[r²SCAN] SrZnGa in P-6m2: formation energy = -0.4 eV per atom
[the learned potential PET-MAD, at its own relaxed structure and not DFT's] Ti4RuSi2B in Ima2: volume, as a learned potential alone relaxes it = 13.84 Å³ per atom, formation energy, as a learned potential alone relaxes it = -0.829 eV per atom, energy above rivals, as a learned potential alone relaxes it = 70 meV per atom
[r²SCAN] Ir2CdB2 in I4/mmm: net magnetic moment = 0.0 μB per atom
[r²SCAN] Li2Al2CO2 in R-3m: net magnetic moment = 0.0 μB per atom
[r²SCAN+rVV10] LiMgPdSn in F-43m: density = 6.38 g/cm³, energy above competing phases = -57 meV/atom, cohesive energy = 3.44 eV/atom, states at Fermi level = 0.26 per eV per atom
[GGA-PBE] B20 CrGe in P213: formation energy = 0.0 eV per atom
[revPBE] 211 MAX phase Nb2AlC, under 2 GPa pressure: calculated band gap = 0.0 eV [experiment: Nb2AlC (P63/mmc) at ambient pressure: band gap 0 eV (a metal, no gap)]
[LDA] AlH3 in R-3c, under 1.5 GPa pressure (remark: without LO-TO splitting): highest zone-center phonon frequency = 1955 cm⁻¹
[r²SCAN] BaAuGe in P-6m2: volume = 28 Å³ per atom
[GGA-PBE] wurtzite AlN, uniaxially strained by +1.2% along [1-100]: volume = 11 Å³ per atom [experiment: unstrained AlN (P63mc): volume 10.43 Å³/atom (diffraction)]
[r²SCAN] ThIr in Cmcm: bulk modulus = 139 GPa, shear modulus = 21 GPa, Young's modulus = 61 GPa
[r²SCAN, of the electrons alone, at long wavelengths] Na2SnF6 in P42/mnm: birefringence = 0.011, refractive index = 1.383
[r²SCAN+rVV10] MgIn2Te2I2 in P3m1: volume = 35 Å³ per atom
[HSE06+D3] ZrS2 in P-3m1: formation energy = -1.8 eV per atom [experiment: formation enthalpy -569 kJ/mol (trigonal)]
[the learned potential PET-MAD, at its own relaxed structure and not DFT's] Sn in P-3m1: volume, as a learned potential alone relaxes it = 35.46 Å³ per atom, formation energy, as a learned potential alone relaxes it = 0.093 eV per atom, energy above rivals, as a learned potential alone relaxes it = 93 meV per atom
[r²SCAN] Mn2FeCoNi in Cmcm: formation energy = -0.2 eV per atom
[r²SCAN] Mg3Rh4As in P4/mmm: net magnetic moment = 0.0 μB per atom
[r²SCAN+rVV10] Nb4NiP in I422: volume = 16 Å³ per atom
[LDA] NbRuAgAl in I-4m2: density of states within about 0.2 eV of the Fermi level = 0.991 states/eV per atom, mean Fermi velocity = 3.199 10⁵ m/s
[GGA-PBE] CrCl3 in Pm-3m: net magnetic moment = 0.0 μB per atom [experiment: CrCl3 (rhombohedral low-temperature phase, R-3): saturation moment per atom 0.75 μB (in a saturating field, 2 K, magnetization)]
[GGA-PBEsol] CoAgAl3 in P3m1: formation energy = -0.3 eV per atom
[GGA-PBEsol] Sr4Cl7F in P-43m: highest zone-centre vibration of the computed cell = 218.8 cm⁻¹
[GGA-PBE] β-HfNCl: formation energy = -1.8 eV per atom
[PET-OMat-S (machine-learned potential)] NbRuRhAl in P4mm: lowest optical phonon at the zone centre (negative if imaginary) = 125.2 cm⁻¹